monoclinic LuY2O4I (space group #12)
functional: hybrid DFT (HSE06)
energy of formation: -3.37 eV per atom

AlB2-type molybdenum diboride
functional: DFT (r2SCAN)
resistivity times mean free path, ρλ (in the basal plane): 5.595 10⁻¹⁶ Ω m²
resistivity times mean free path, ρλ (along c): 4.595 10⁻¹⁶ Ω m²

triclinic Li3CoNbO5 (space group #1)
functional: r2SCAN+U
density: 4.53 g/cm³
energy above competing phases: 31 meV/atom

Th3OsRhSb3 (space group P3m1)
functional: hybrid DFT (HSE06)
computed least direct gap: 0.26 eV

Ba2GaGeN (space group P21/m)
functional: hybrid DFT (HSE06)
computed least direct gap: 0.81 eV
density: 5.30 g/cm³
energy above competing phases: -39 meV/atom

tetragonal GaAl2P3 (space group #119), ε_[001] = -0.8%, uniaxial
functional: DFT (PBEsol)
remark: doubtful
mean electron mass: 0.34 electron masses

hexagonal MgGa2 (space group #189)
functional: DFT (PBEsol)
volume: 18.3 Å³ per atom
expt.: MgGa2 (P63/mmc): volume = 19.01 Å³/atom (diffraction)

GaSb grown at 700 °C (anion share 0) with Mg at a doping level of 10^16.2 cm⁻³
functional: r2SCAN
log10 of the holes per cm³: 19.81
acceptor level: 0.0102 eV
log10 of the compensating charge per cm³: 13.35
supersaturation: -0.675 eV

cubic ThPb3(111) (space group #221)
functional: DFT (PBE)
work function: 3.73 eV

tetragonal thorium tetrachloride (ThCl4) (space group #141)
functional: r2SCAN+rVV10
density: 4.60 g/cm³
energy above competing phases: 14 meV/atom
cohesive energy: 4.91 eV/atom
expt.: density = 4.59 g/cm³ (tetragonal, 298 K), cohesive energy = 4.75 eV per atom (heats of formation)

tetragonal HoAu2 (space group #139)
functional: DFT (PBE)
density: 14.76 g/cm³
energy above competing phases: -81 meV/atom
states at Fermi level: 0.36 per eV per atom

KAsF6 (space group F-43m)
functional: r2SCAN+rVV10
static permittivity: 3.3